{"formula": "NiRu7", "sg": "Fm-3m", "xc": "MS0", "cell volume per atom [Å³ per atom]": 13.1}
{"formula": "Hg5MgS3Se3", "sg": "P3m1", "xc": "PET-OMat-S (machine-learned potential)", "cell volume per atom [Å³ per atom]": 28.2}
{"formula": "K2Ga2O2TeS", "sg": "Pmm2", "case": "2 + 2 superlattice", "xc": "r2SCAN", "cell volume per atom [Å³ per atom]": 23.0}
{"formula": "YVI5", "sg": "C2/m", "xc": "r2SCAN+U+rVV10", "cell volume per atom [Å³ per atom]": 36.9}
{"formula": "PdTeSe4", "sg": "P2/m", "xc": "PET-OMAD-S (machine-learned potential)", "cell volume per atom [Å³ per atom]": 22.2}
{"formula": "AgGaI4", "sg": "I-4", "case": "at 3 GPa", "xc": "PET-OMAD-S (machine-learned potential)", "cell volume per atom [Å³ per atom]": 32.0}
{"formula": "C51H33Cl3O4S4", "sg": "P1", "case": "at 2 GPa", "xc": "r2SCAN+D3(BJ)", "remark": "doubtful: the cell isn't fully relaxed", "cell volume per atom [Å³ per atom]": 9.6, "observed": "C51H33Cl3O4S4 (P1) at ambient pressure: volume 11.00 Å³/atom (150 K, diffraction)"}
{"formula": "InNbO4", "sg": "C2/m", "xc": "r2SCAN", "cell volume per atom [Å³ per atom]": 14.3, "observed": "InNbO4 (P2/c): volume 11.96 Å³/atom (diffraction)"}
{"formula": "ScZr4In5", "sg": "P4/mmm", "xc": "r2SCAN+D3(BJ)", "cell volume per atom [Å³ per atom]": 21.6}
{"formula": "Ba4Hf3O10", "sg": "I4/mmm", "xc": "OFR2", "cell volume per atom [Å³ per atom]": 15.1}
{"formula": "PdCd2Cu2Au2", "sg": "Pmm2", "case": "1 + 1 superlattice", "xc": "r2SCAN", "cell volume per atom [Å³ per atom]": 17.5}
{"formula": "TiCoAl2", "sg": "R-3m", "xc": "PBEsol", "cell volume per atom [Å³ per atom]": 14.1}